compound; space group; case; observed; theory; mean atomic volume [A^3/atom]
Al3B3Sb4As2; P3m1; under biaxial strain of -1.6% in the (0001) plane; -; GGA-PBEsol; 21.0
W8Al3B; P422; -; -; r2SCAN meta-GGA; 14.5
U2CuNiP4; P-4m2; superlattice period 1 + 1; -; PET-OMat-S (machine-learned potential); 16.2
TaNb2VO10; Cm; -; -; r2SCAN meta-GGA; 13.2
Fe2NiPd6; Fmmm; -; -; r2SCAN meta-GGA; 14.0
SrAsO3; C2/m; -; -; HSE06 hybrid DFT; 12.1
Mg15Hf48GeN16; Fmm2; -; -; GGA-PBEsol; 17.3
NbMoIr2Al4; P-4m2; -; -; HSE06 hybrid DFT; 15.2
Y2Fe2Al; P4/mbm; -; -; r2SCAN meta-GGA; 20.2
SrLa2Te4; Imma; -; -; r2SCAN+rVV10; 40.0
MgSnSSe; P63mc; -; -; rev-vdW-DF2; 26.8
IrPt2Cu; Cmmm; -; -; r2SCAN meta-GGA; 14.2
Ca2Pd2Ag; C2/m; -; -; r2SCAN+D3(BJ); 21.3
HfMoGe; Pnma; under biaxial strain of -0.5% in the (010) plane; -; SevenNet-0 (machine-learned potential); 17.4
Pb2VOF6; C2/c; -; volume = 14.54 Å³/atom (100 K, diffraction); r2SCAN+U; 14.7
Eu2O2Te; I4/mmm; -; volume = 19.88 Å³/atom (diffraction); r2SCAN meta-GGA; 21.2
RbK3Ga4H4; Pm; -; -; GGA-PBEsol; 21.8
Sr3Ga11; Immm; -; -; r2SCAN meta-GGA; 21.2
BaPtGaGe2; I4mm; -; -; r2SCAN meta-GGA; 21.7
Cs2HfBr5I; I4mm; under biaxial strain of -2% in the (110) plane; -; MACE-MPA-0+D3(BJ) (machine-learned potential); 36.3
low cristobalite (silicon(IV) oxide); -; -; volume = 14.27 Å³/atom (diffraction); GGA-PBEsol; 14.9
K3ClBr2; P-3m1; at 1.5 GPa; -; r2SCAN meta-GGA; 31.9
Ti3C; Pnma; -; -; HSE06 hybrid DFT; 13.2
CdSc3C; Pm-3m; -; -; MACE-MPA-0 (machine-learned potential); 18.7